Computed values

Within r2SCAN+rVV10 and r2SCAN, Ag2GaAlTe4 in I-4, No. 82 is found to have a most intense Raman peak of 130 cm-1, a percent of the area under the Raman spectrum due to the strongest band of 58, a Raman efficiency dS/dΩ of the most intense line of 7000 ×10⁻⁹ per cm per sr, a Raman scattering efficiency dS/dΩ summed over all modes of 12000 ×10⁻⁹ per cm per sr and a Tr(ε_∞)/3 of 8.66.

Ge2TeSe in Pmc21, No. 26 was studied in HSE06 with spin–orbit coupling, where its S_undoped(600 K) with DOS scattering equals -37 uV/K and its S_undoped(900 K) with DOS scattering equals -51 uV/K.

Within r2SCAN, La2Pt4Ga3Sn in P-4m2, No. 115 is found to have an intraband plasma frequency of 4.33 eV, a Fermi velocity v_F (rms) of 5.44 ×10⁵ m/s, an interconnect figure of merit ρλ of 14.9 ×10⁻¹⁶ Ω m², a minimum plasma energy ħω_p of 2.78 eV, a highest plasma frequency ω_p in any direction of 4.92 eV and a best-axis ρλ of 11.5 ×10⁻¹⁶ Ω m².

Within r2SCAN+rVV10, KRuH2Br8 in C2/m is found to have an electron effective mass m_n* (density of states) of 2.1 m₀, an effective DOS N_c (T = 300 K) of 7.9e+19 cm⁻³, a separation between the lowest conduction band and the next one of the same spin of 0.11 eV, an effective mass (holes) of 1.2 m₀, a valence band DOS mass of 2.7 m₀ and a N_V (300 K) of 1.1e+20 cm⁻³.

Within r2SCAN, MgInGa14 in Amm2 is found to have an energy width ΔE of the hyperbolic window of 0.00 eV and an average imaginary part of the interband relative permittivity (800–2500 nm) of 108.

Within r2SCAN+rVV10, C8H10FeN4O6S2 in P-1, No. 2 is found to have an electron effective mass m_n* (density of states) of 4.0 m₀, an effective DOS N_c (T = 300 K) of 2e+20 cm⁻³, a separation between the lowest conduction band and the next one of the same spin of 0.23 eV, an energy of the opposite-spin conduction band minimum above the CBM of 0.46 eV, a valence band DOS mass of 17 m₀ and a N_V (300 K) of 1.7e+21 cm⁻³.

Within r2SCAN, ZrTe3O8 in Ia-3, No. 206 is found to have an energy separation ΔE to the next valence band of 0.00 eV.

Within PET-MAD-S 1.6 (machine-learned potential), CsAuF6 in R-3m (+1% biaxial strain in the (0001) plane, other dimensions held) is found to have a lowest optical phonon frequency at Γ (imaginary shown as negative) of -50.28 cm-1.

Within SevenNet-l3i5 (machine-learned potential), Sc2In3YN6 in P3m1, No. 156 is found to have a formation energy per atom of -0.80 eV per atom.

Co2InSnO6 in R3, No. 146 was studied in r2SCAN+U, where its n(Sn 5s) per atom summed over filled states equals 0.7, its band center ε_5s − E_VBM of occupied Sn states equals -6.64 eV, its n(Sn 5p) per atom summed over filled states equals 0.9, its band center ε_5p − E_VBM of occupied Sn states equals -4.37 eV, its n(O 2p) per atom summed over filled states equals 5.0 and its band center ε_2p − E_VBM of occupied O states equals -3.00 eV.

Sc2Cu in Pnma, No. 62 was studied in r2SCAN, where its scandium 3d density of states at the Fermi energy per eV per scandium atom equals 0.72 and its copper 3d density of states at the Fermi energy per eV per copper atom equals 0.061.

Experiment gives unstrained CuInS2 (I-42d) a volume of 21.04 Å³/atom (diffraction). Within r2SCAN+D3(BJ), CuAu-ordered copper indium sulfide in P-4m2, No. 115 (-1.6% equibiaxial strain in (001)) is found to have a volume of 20.7 Å3/atom.

Experiment gives unstrained LaFeO3 (Pnma) an ordered moment of 4.6 μB (for Fe). LaFeO3 in Pm-3m (on the lattice of LaAlO3) was studied in PBEsol, where its average DOS within approximately ±0.2 eV of the Fermi level equals 0.504 states/eV per atom, its DOS spin polarization near E_F equals -67.23 % and its largest on-site spin moment equals 2.257 μB.

The (331) face of fluorite thoria (O-terminated, with Th beneath) was studied in r2SCAN, where its surface energy γ equals 1.23 J/m^2.

sodium octafluorotantalate in C2/c, No. 15 was studied in GW (G₀W₀@PBE), where its calculated band gap equals 9.21 eV.

Au2InGaTe4 in I-4, No. 82 was studied in r2SCAN+rVV10, where its Pugh ratio (K/G) equals 3.07, its longitudinal acoustic velocity equals 3.27 km s⁻¹, its sound velocity v_T (shear mode) equals 1.56 km s⁻¹, its Debye sound velocity v_D equals 1.75 km s⁻¹, its characteristic Debye temperature Θ equals 166 K and its κ_ph,min equals 0.36 W/m·K.

Within r2SCAN, Be2Si2As3P in C2, No. 5 is found to have an average phonon frequency of the Be atoms of 494 cm-1, an average phonon frequency of the Si atoms of 357 cm-1, an average phonon frequency of the As atoms of 188 cm-1 and an average phonon frequency of the P atoms of 314 cm-1.

Mg2In6Sn in P-1 was studied in r2SCAN, where its bare conduction-electron plasma energy E_p equals 6.45 eV, its minimum unscreened plasma energy over polarizations equals 5.89 eV, its lowest plasmon energy ħω_pl equals 11.47 eV, its −Re(ε)/Im(ε) at a wavelength of 633 nm equals 1.6, its solar-weighted absorptance of an optically thick sample equals 16 % and its T_vis of a 10 nm film equals 14 %.

The neutral vacancy (V(Al)) (site 2 of 2) in dhcp aluminum (periodic cell with 36 atoms) was studied in r2SCAN+D3(BJ) (remark: doubtful), where its average DOS within approximately ±0.4 eV of the Fermi level equals 0.350 states/eV per atom.

Within r2SCAN, Ca2GaTaO6 in P21/c (at 600 K) is found to have a median free path of the heat carriers of 13 nm, a median group velocity v_g of the heat carriers of 3.4 km s⁻¹ and a median relaxation time τ of the heat carriers of 3.4 ps.

Experiment gives C (Fd-3m) an electronic permittivity of 5.7. C in Fd-3m was studied in revPBE, where its ion-clamped dielectric constant equals 5.89.

Within G0W0+BSE, H4GeNCl3 in R3, No. 146 is found to have a binding energy E_b of the lowest-energy direct exciton of 0.652 eV, an energy of the lowest optically active exciton of 4.409 eV and a n_BSE(589 nm) of 1.837.

TiNbSb in I4mm, No. 107 was studied in PET-MAD-S 1.6 (machine-learned potential), where its formation energy per atom equals -0.34 eV per atom.

Ca2LaTaO6 in Pc, No. 7 was studied in r2SCAN shifted to the HSE06 gap, where its direct optical absorption onset E_onset at 1 μm⁻¹ equals 5.99 eV, its calculated absorption onset relative to the band gap equals 0.23 eV, its direct optical absorption onset E_onset at 10 μm⁻¹ equals 6.17 eV, its α_direct at λ = 589 nm equals 0.00 per μm and its theoretical maximum power conversion efficiency of a 0.5 μm thick solar cell from direct absorption equals 0.0 %.

EuGaGe in P63/mmc, No. 194 was studied in r2SCAN, where its bare conduction-electron plasma energy E_p equals 2.17 eV, its lowest plasmon energy ħω_pl equals 13.32 eV, its solar-weighted absorptance of an optically thick sample equals 52 %, its T_vis of a 10 nm film equals 24 % and its average imaginary part of the interband relative permittivity (800–2500 nm) equals 21.

Within r2SCAN, Rb2TcH9 in P-62m, No. 189 is found to have a formation energy per atom of -0.28 eV per atom.

UPb in I41/amd was studied in r2SCAN, where its total magnetic moment per atom equals 0.00 μ_B/atom.

Within optPBE-vdW, Zn6HfO8 in Fm-3m, No. 225 is found to have a lowest optical phonon frequency at Γ (imaginary shown as negative) of 31.27 cm-1.

Ag3(CO3)2 in P-1 (at 300 K) was studied in r2SCAN+rVV10, where its frequency below which phonons contribute 50% of κ_L equals 41 cm-1 and its frequency below which phonons contribute 90% of κ_L equals 158 cm-1.

Within r2SCAN+rVV10, bromine pentafluoride in Cmc21, No. 36 is found to have a volume of 14.3 Å3/atom.

Within r2SCAN+rVV10, AuSnTe3 in P-1, No. 2 is found to have an average imaginary part of the interband relative permittivity (800–2500 nm) of 18.

Mg4Pd2Ga5 in P2/m, No. 10 was studied in r2SCAN, where its R at λ = 450 nm equals 75 %, its R at λ = 550 nm equals 75 %, its R at λ = 633 nm equals 78 % and its R at λ = 650 nm equals 79 %.